DFT results

Within r2SCAN with HSE06's opening, a-SiO2/largely crystalline HfO2 with a mixed ScO_x–GaO_x layer (75% Sc, 25% Ga) (remark: a learned potential made the glass) is found to have a calculated band gap E_g of the slab of 5.064 eV. ordered Mg0.5Cd0.5SiAs2 (I-4) was studied in LDA, where its m_e* equals 0.19 m_0. magnesite (magnesium carbonate) was studied in PBE, where its heat of formation equals -2.0 eV/atom. In experiments on it, the formation enthalpy is -1112 kJ/mol (298.15 K, aqueous solubility measurements). Sr5Si7 (P-62m) was studied in r²SCAN, where its CIELAB lightness L* equals 68, its a* equals -3, its color parameter b* equals -6 and its colour coordinate C* (CIELAB) equals 7. Holes in RuSbP (Pmn21) was studied in HSE06 with spin–orbit coupling, where its thermoelectric power (TEP) at 600 K with doping of 1e+18 per cubic centimetre equals 548 μV K⁻¹, its thermoelectric power (TEP) at 600 K with doping of 1e+19 per cubic centimetre equals 417 μV K⁻¹, its thermoelectric power (TEP) at 600 K with doping of 1e+20 per cubic centimetre equals 233 μV K⁻¹ and its thermoelectric power (TEP) at 600 K with doping of 1e+21 per cubic centimetre equals 117 μV K⁻¹. ordered Hg0.4Zn0.6S0.8Se0.2 (Imm2) was studied in r²SCAN, where its heat of formation equals -0.7 eV/atom. Within r2SCAN+rVV10, GaCrSe3 (P2_1/m) is found to have a hole effective mass along b of 0.42 m_0, a hole effective mass at 3° from the normal to the bc plane of 2.7 m_0 and a hole mass 3° off the c-axis of 14 m_0. Within r²SCAN, Nb4SnGeB2 (P-6m2) is found to have a mean atomic volume of 16 Å^3/atom. Tb2SnS5 (Pbam) (at 300 K) was studied in r²SCAN, where its median mean free path of heat-carrying phonons equals 29 nm, its median v_g (heat carriers) equals 2.5 km/s and its median phonon scattering time for heat-carrying modes equals 12 ps. Within rVV10, As2SeSCl2 (Pm) (remark: doubtful: the cell and its end members may not have kept one structure) is found to have an energy of mixing ΔE_mix (reference states: AsSCl and AsSeCl, both in space group P21/m) of 1.942 meV/atom. Within PBEsol, Cd6S2Se3Te (Pm) (+1.6% uniaxial strain along [001], other dimensions held) is found to have an elastic strain energy of 1.489 meV/atom and a uniaxial stress σ (positive in tension) of 1.307 GPa. Sr2IrIn (Amm2) was studied in r²SCAN, where its avg. Bader vol. (Sr) equals 22.3 Å³, its avg. Bader vol. (Ir) equals 41.8 Å³ and its avg. Bader vol. (In) equals 36.3 Å³. Within r2SCAN+rVV10 with HSE06 band edges, interstitial H in Ca2BiF (P2_1/c) (at the defect's most favorable μ limit) is found to have a formation energy for E_F in the middle of the band gap of 0.98 eV. Within PBEsol, Y3Fe2Zn (P4/mmm) (remark: without LO-TO splitting) is found to have a highest phonon wavenumber at q = 0 (without LO–TO splitting) of 181 cm⁻¹. ZrCdZn2 (F-43m) was studied in r²SCAN, where its calculated band-gap energy equals 0.0 eV. La3FeTl (P6_3/mmc) (double counting: fixed, bands: r2scan, kelvin: 600) was studied in r2SCAN+DMFT at 600 K with a fixed double counting, where its spectral weight on magnetic ions normalised to the total at the poorer edge of the DMFT energy gap, assigned 0 if there is no gap or a broad band sets it equals 0.00 %. PbGa2S4 (Fddd) was studied in r²SCAN, where its m_e* equals 0.76 m_0. Sc(HCO2)3 (R-3c) was studied in r2SCAN+rVV10 and r2SCAN, where its electron Fröhlich coupling constant equals 4.42, its binding energy of the electron polaron equals 315 meV, its hole Fröhlich coupling constant equals 4.67, its hole polaron binding energy equals 354 meV and its averaged LO-phonon energy E_LO equals 71 meV. Ca4As2HBr (R3m) (R3m order with 30% unlike pairs) was studied in r²SCAN, where its theoretical density equals 3.109 g/cm^3, its mean nearest-neighbour distance equals 2.849 Å, its cell length a equals 4.276 Å and its c equals 79.14 Å. Ba2InTe4 (P2_1/m) was studied in PET-OMAD-S (machine-learned potential), where its Voigt–Reuss–Hill shear modulus equals 11.90 GPa, its isotropic Young's modulus in the Voigt–Reuss–Hill (VRH) scheme equals 30.90 GPa, its Poisson's ratio from the Hill-averaged bulk and shear moduli equals 0.298, its longitudinal sound velocity v_l (polycrystalline) equals 2.665 km/s, its transverse elastic wave velocity in the polycrystal equals 1.430 km/s and its Debye temperature from elastic wave velocities equals 143.1 K. ZrFe6P4 (P-6m2) was studied in r²SCAN, where its shear elastic modulus equals 114 GPa, its Young's modulus E equals 273 GPa, its transverse contraction ratio equals 0.20, its theoretical density equals 6.97 g/cm^3, its bulk modulus of elasticity equals 152 GPa and its A^U equals 0.01. Within phonons alone in r2SCAN, at 300 K, RhPdBeAl5 (P-6m2) (spin-orbit: if heavy) is found to have a resistivity due to electron-phonon scattering at 300 K of 12.49 uOhm cm and an electron mean free path λ at 300 K (r2SCAN, with any SOC correction) of 22.6 nm. BaAgScTe3 (P2_1/m) (at 300 kelvin) was studied in r2SCAN+rVV10, where its median mean free path of heat-carrying phonons equals 21 nm, its median v_g (heat carriers) equals 1.6 km/s and its median phonon scattering time for heat-carrying modes equals 14 ps. Within r²SCAN, ScMgAgGa (F-43m) is found to have a N_3d(E_F) of Sc in states/(eV·Sc atom) of 0.69, a N_4d(E_F) of Ag in states/(eV·Ag atom) of 0.040, a N_4s(E_F) of Ga in states/(eV·Ga atom) of 0.014 and a N_4p(E_F) of Ga in states/(eV·Ga atom) of 0.29. Within HSE06, NbV3CN3 (P3m1) is found to have a calculated band-gap energy of 0.0 eV. Within HSE06, Mg on Si's site next to Mg on Si's site in 4H-SiC (P63mc) (remark: Mg_Si–Mg_Si can rearrange into a lower defect) is found to have a (-2/-3) charge transition level above the VBM of 1.44 eV and a (-2/-3) charge transition level below the CBM of 1.70 eV. Within r2SCAN+U+rVV10, CrI3 (chromium triiodide) (R-3) is found to have a heat of formation of -0.6 eV/atom. When it is measured, the formation enthalpy is -205 kJ/mol, or -0.531 eV/atom (trigonal). Within r²SCAN, Li2MnSnS4 (Pna21) is found to have a conduction-band density-of-states effective mass of 2.8 m_0, an effective conduction band density of states (300 K) of 1.2e+20 per cm³, an energy offset of the next same-spin conduction band of 0.00 eV, a hole eff. mass of 2.4 m_0, a valence-band density-of-states effective mass of 3.7 m_0 and a N_V (300 K) of 1.8e+20 per cm³. the Sn(100)/monolayer PbI2 junction was studied in r2SCAN+rVV10 with HSE06 band edges (remark: this method failed a lab check: a barrier's change between two contacts, against spectra), where its p-type Schottky barrier height equals 2.648 eV. LiCaMnCl5 (C2/c) was studied in r2SCAN+U+rVV10, where its conduction-band density-of-states effective mass equals 2.2 m_0, its effective conduction band density of states (300 K) equals 8.5e+19 per cm³, its energy offset of the next same-spin conduction band equals 0.08 eV, its hole eff. mass equals 8.3 m_0, its valence-band density-of-states effective mass equals 6.7 m_0 and its N_V (300 K) equals 4.4e+20 per cm³. Within vdW-DF-cx, In4NAs3 (Pmm2) is found to have a DOS near E_F (about ±0.4 eV) of 0.075 states/eV per atom. Li2SnN2 (P-3m1) was studied in r²SCAN, where its conduction-band density-of-states effective mass equals 0.27 m_0, its effective conduction band density of states (300 K) equals 3.6e+18 per cm³, its energy distance from the lowest conduction band to the next equals 2.33 eV, its hole eff. mass equals 0.85 m_0, its valence-band density-of-states effective mass equals 5.0 m_0 and its N_V (300 K) equals 2.8e+20 per cm³.